Task: estimate the PBEsol result for intermetallic Li$_9$Nb$_3$Cd$_2$ (No. 123).
Answer: theoretical density 3.73 g/cm³ and electronic DOS g(E$_F$) 0.57 per eV per atom

Q: What does r²SCAN+rVV10 give for manganese zinc phosphide (MnZnP) (No. 129)?
A: The theoretical density is 5.98 g/cm³, the atomisation energy per atom is 3.22 eV atom⁻¹ and the electronic DOS g(E$_F$) is 0.317 per eV per atom.

Q: What does r²SCAN+rVV10 give for Pb5Re2O12 (P-1)?
A: The frequency of the lowest Γ-point optical mode is 14 1/cm, the highest zone-centre vibrational frequency including the LO shift is 1001 1/cm and the smallest eigenvalue of the total (electronic + ionic) static dielectric tensor is 14.63.

Task: estimate the r²SCAN+rVV10 result for technetium phosphide (TcP$_2$) (No. 58).
Answer: highest plasma frequency ω$_p$ in any direction 4.25 eV and ω$_p$,max/ω$_p$,mid 1.1

Task: estimate the r²SCAN+U result for murdochite-type MnMg$_6$O$_8$.
Answer: theoretical density 3.73 g/cm³ and energy relative to competing phases -13 meV atom⁻¹

Q: What does PET-OMAD, anharmonic (SCPH) (on a structure that the potential relaxed and DFT didn't) give for potassium calcium fluoride (KCaF$_3$) (No. 140) (temperature: 300)?
A: The lowest static phonon frequency in the supercell at 300 K (SCPH, machine-learned potential) is -35 1/cm, the lowest static phonon frequency among unit-cell-doubling modes at 300 K from SCPH using a machine-learning interatomic potential is -35 1/cm and the degree of anharmonicity σ at 300 K from SCPH with a machine-learning potential is 0.37.

Task: estimate the HSE06@PBE result for CsNaS (P4/nmm) (at 1 GPa).
Answer: computed lowest direct band-gap energy E$_{dir}$ 3.805 eV

Q: What does PBEsol give for hafnium zirconium nitride (HfZrN$_2$) (No. 187) (remark: without LO-TO splitting)?
A: The highest Γ-point phonon frequency is 653 1/cm.

Q: What does PBEsol give for yttrium carbide (Y$_2$C) (No. 166) (under 3 GPa pressure)?
A: The volume change is -4.384 %.

In experiments on GaCuO2 (rhombohedral delafossite, R-3m) at ambient pressure, the highest zone-centre phonon is 729 cm⁻¹ (Raman spectroscopy).
Task: estimate the PBEsol result for delafossite GaCuO$_2$ (No. 166) (under 5 GPa pressure) (remark: without LO-TO splitting).
Answer: highest Γ-point phonon frequency 730 1/cm

Task: estimate the r2SCAN result for Rb3CaMgSbO6 (C2).
Answer: theoretical density 4.92 g/cm³ and atomisation energy per atom 4.23 eV atom⁻¹

Q: What does PBE give for TiGeSi(100) (No. 43) (4.9 Å thick film)?
A: The electronic DOS in a window of about ±0.2 eV centered on the Fermi energy is 0.511 states/eV per atom.

Task: estimate the r2SCAN result for intermetallic CsLaHg$_2$Cd$_2$ (No. 187).
Answer: V/N 34.0 Å³/atom

Task: estimate the r2SCAN result for intermetallic GdMg$_2$Au$_3$ (No. 164).
Answer: theoretical density 10.98 g/cm³, atomisation energy per atom 3.64 eV atom⁻¹ and electronic DOS g(E$_F$) 0.49 per eV per atom

Q: What does PET-OMAD-S (machine-learned potential) give for magnesium zinc telluride (MgZnTe$_2$) (No. 160)?
A: The V/N is 30.6 Å³/atom.

Task: estimate the MS2 result for BiBa2NbO6 (P4/mmm).
Answer: electronic DOS in a window of about ±0.2 eV centered on the Fermi energy 0.123 states/eV per atom

Q: What does AM05 give for antifluorite Na$_2$S (No. 225)?
A: The computed lowest direct band-gap energy E$_{dir}$ is 2.584 eV.

Task: estimate the PBEsol result for W$_3$O$_{12}$B$_2$ (No. 1).
Answer: theoretical density 5.11 g/cm³

Q: What does HSE06 give for Bi$_2$SiO$_5$ (No. 39)?
A: The computed band gap E$_g$ is 3.70 eV.

Task: estimate the r2SCAN result for terbium magnesium nickel hydride (TbMgNi$_4$H$_4$) (No. 31) (remark: 4f moments left out).
Answer: highest magnetic moment on any atom 0.35 Bohr magnetons, saturation magnetisation μ_0M_s 0.00 T, absolute DOS spin polarization at E$_F$ 0.0 % and energetic preference for ferromagnetism over the lowest-lying alternative ordering -8 meV per magnetic atom

Task: estimate the r2SCAN result for radium titanium oxide (Ra$_2$TiO$_4$) (No. 12).
Answer: theoretical density 7.05 g/cm³, energy relative to competing phases 21 meV atom⁻¹ and atomisation energy per atom 5.88 eV atom⁻¹

Task: estimate the HSE06 result for silver bismuth mercury iodide (AgBiHgI$_6$) (No. 146).
Answer: computed smallest direct band-gap energy E$_g$,dir 2.34 eV

Task: estimate the r²SCAN's bands fitted to HSE06's (with spin-orbit coupling) result for Bi$_2$SeS$_2$ (No. 166) (temperature: 300, bands: hse06, carriers: electrons, doping: 19).
Answer: HSE06+SOC band gap of the bands used 0.68 eV

Q: What does r2SCAN give for Be$_8$SiAs$_4$ (No. 87)?
A: The theoretical density is 3.54 g/cm³ and the atomisation energy per atom is 3.63 eV atom⁻¹.